First-principles data

BiTeO (space group I4/mmm) | r²SCAN | formation energy per atom: -0.73 eV per atom
hafnium germanate (space group I4_1/amd) | r²SCAN | formation energy per atom: -2.81 eV per atom
Pd-Ag-Au-Sn compound Pd4AgAuSn2 (space group P4/nmm) | TPSS (remark: doubtful: it includes the strain energy of another functional's geometry) | formation energy per atom: -0.44 eV per atom
Pb2MgSSe2 (space group Imm2) | DFT-LDA | formation energy per atom: -0.78 eV per atom
GdHICl (space group P-3m1) | r2SCAN+rVV10 | formation energy per atom: -1.73 eV per atom
YScGe2O7 (space group C2) | HSE | formation energy per atom: -2.71 eV per atom
Pt5HgZn4 (space group Cmcm) | r²SCAN | formation energy per atom: -0.51 eV per atom
Na2TeO4 (space group Pbcn) | r²SCAN | formation energy per atom: -1.55 eV per atom [experiment: Na2TeO4 (phase not stated): formation enthalpy = -1270.7 kJ/mol (298 K)]
GeW2S6 (space group P2_1/c) | r2SCAN+rVV10 | formation energy per atom: -0.70 eV per atom
Cr2Ge (space group P31m) | r²SCAN | formation energy per atom: -0.01 eV per atom
Ca2SnN (calcium tin nitride) (space group Cmcm) | r²SCAN | formation energy per atom: -0.87 eV per atom
Sr2CuO2Br2 (space group I4/mmm) | r2SCAN0 | formation energy per atom: -2.28 eV per atom
RbHgPdCl5 (rubidium mercury palladium chloride) (space group C2/c) | r2SCAN+rVV10 | formation energy per atom: -1.12 eV per atom
KSnH (potassium tin hydride) (space group Ama2) | GGA-PBEsol | formation energy per atom: -0.20 eV per atom
La-Rh-Ga compound La2RhGa10 (space group I4/mmm) | r²SCAN | formation energy per atom: -0.61 eV per atom
Na3BiPu2S6 (sodium bismuth plutonium sulfide) (space group C2/m) | r²SCAN | formation energy per atom: -1.59 eV per atom
Sr2Ge2Si (space group Pmmn) | r²SCAN | formation energy per atom: -0.59 eV per atom
BaAu2SnTe4 (space group I222) | r²SCAN | formation energy per atom: -0.65 eV per atom
La-Au-Al compound LaAuAl (space group Pnma) | r²SCAN | formation energy per atom: -0.80 eV per atom
Rb3Ti3O(PO4)3(P2O7) (space group Pca2_1) | HSE | formation energy per atom: -2.66 eV per atom
Cs2FeMoS4 (cesium iron molybdenum sulfide) (space group Fddd) | r2SCAN+rVV10 | formation energy per atom: -1.11 eV per atom
Na3MoO4Cl (space group P4/nmm) | HSEsol | formation energy per atom: -2.06 eV per atom
Pd-Cu-Sn compound Pd3Cu3Sn2 (space group Pmmm) | GGA-PBEsol | formation energy per atom: -0.30 eV per atom
Cu4Zr2Se5S (space group Cm) | r²SCAN | formation energy per atom: -0.91 eV per atom
Ti-W-Ru compound Ti4WRu3 (space group I4/mmm) | GGA-PBEsol | formation energy per atom: -0.53 eV per atom
NiSi2 (space group Fm-3m) | DFT-LDA | formation energy per atom: -0.45 eV per atom [experiment: formation enthalpy = -87 kJ/mol]
Sr-Au-Ga-Sn compound SrAu2GaSn (space group Imm2) | r2SCAN+rVV10 | formation energy per atom: -0.58 eV per atom
Ir-Pt-Zn compound IrPt6Zn (space group C2/m) | r²SCAN | formation energy per atom: -0.12 eV per atom
CuZnSi2O6 (space group P3m1) | MACE-MPA-0 (machine-learned potential) | formation energy per atom: -1.62 eV per atom
Cd7ZnS6Se2 (space group P3m1) | TPSS (remark: doubtful: it includes the strain energy of another functional's geometry) | formation energy per atom: -0.62 eV per atom
L12 YPd3 | vdW-DF2 | formation energy per atom: -0.92 eV per atom [experiment: formation enthalpy = -316 kJ/mol (direct synthesis calorimetry)]
Na2MoO2Se2 (space group C2/c) | r²SCAN | formation energy per atom: -1.49 eV per atom